Simulation summary

1. ceria (CeO₂), temperature: 300: HSE06 maximum directional lattice thermal conductivity κ_lat at T = 300 K (BTE with HSE06 force constants) 13.37 W/(m K), directionally averaged lattice thermal conductivity κ_L of the isotopically pure crystal at 300 K from the HSE06 phonon BTE 13.38 W/(m K), Γ_4ph/Γ_total of heat-carrying modes (300 K, BTE, HSE06) 5.2 %, phonon mean-free-path at a normalised accumulated thermal conductivity of 0.5 at 300 K (Peierls–Boltzmann equation, HSE06) 7.3 nm, lattice thermal conductivity along the a axis at 300 K from the Boltzmann transport equation with HSE06 13.37 W/(m K), HSE06 phonon thermal conductivity in the b direction at 300 K from Boltzmann transport theory 13.37 W/(m K); vs observed: thermal conductivity = 14.1 W/(m K) (polycrystal, 95% dense, 295 K)
2. BaNd2CuO5 (Pnma), temperature: 300: HSE06 (remark: without scattering by spins) maximum directional lattice thermal conductivity κ_lat at T = 300 K (BTE with HSE06 force constants) 2.25 W/(m K), directionally averaged lattice thermal conductivity κ_L of the isotopically pure crystal at 300 K from the HSE06 phonon BTE 1.96 W/(m K), lattice thermal conductivity along the a axis at 300 K from the Boltzmann transport equation with HSE06 1.83 W/(m K), HSE06 phonon thermal conductivity in the b direction at 300 K from Boltzmann transport theory 2.25 W/(m K), c-axis lattice thermal conductivity at 300 K from the Boltzmann transport equation with HSE06 1.76 W/(m K)
3. MgCu₂GeO₄ (P2/m, #10), temperature: 300: HSE06 maximum directional lattice thermal conductivity κ_lat at T = 300 K (BTE with HSE06 force constants) 42.53 W/(m K), directionally averaged lattice thermal conductivity κ_L of the isotopically pure crystal at 300 K from the HSE06 phonon BTE 27.30 W/(m K), Γ_4ph/Γ_total of heat-carrying modes (300 K, BTE, HSE06) 10.3 %, phonon mean-free-path at a normalised accumulated thermal conductivity of 0.5 at 300 K (Peierls–Boltzmann equation, HSE06) 125.0 nm, lattice thermal conductivity along the a axis at 300 K from the Boltzmann transport equation with HSE06 16.30 W/(m K), HSE06 phonon thermal conductivity in the b direction at 300 K from Boltzmann transport theory 20.96 W/(m K)
4. GeS₂ (I4̄2d, #122), temperature: 300: HSE06 maximum directional lattice thermal conductivity κ_lat at T = 300 K (BTE with HSE06 force constants) 8.95 W/(m K), directionally averaged lattice thermal conductivity κ_L of the isotopically pure crystal at 300 K from the HSE06 phonon BTE 8.00 W/(m K), Γ_4ph/Γ_total of heat-carrying modes (300 K, BTE, HSE06) 17.7 %, phonon mean-free-path at a normalised accumulated thermal conductivity of 0.5 at 300 K (Peierls–Boltzmann equation, HSE06) 40.4 nm, lattice thermal conductivity along the a axis at 300 K from the Boltzmann transport equation with HSE06 7.20 W/(m K), HSE06 phonon thermal conductivity in the b direction at 300 K from Boltzmann transport theory 7.20 W/(m K)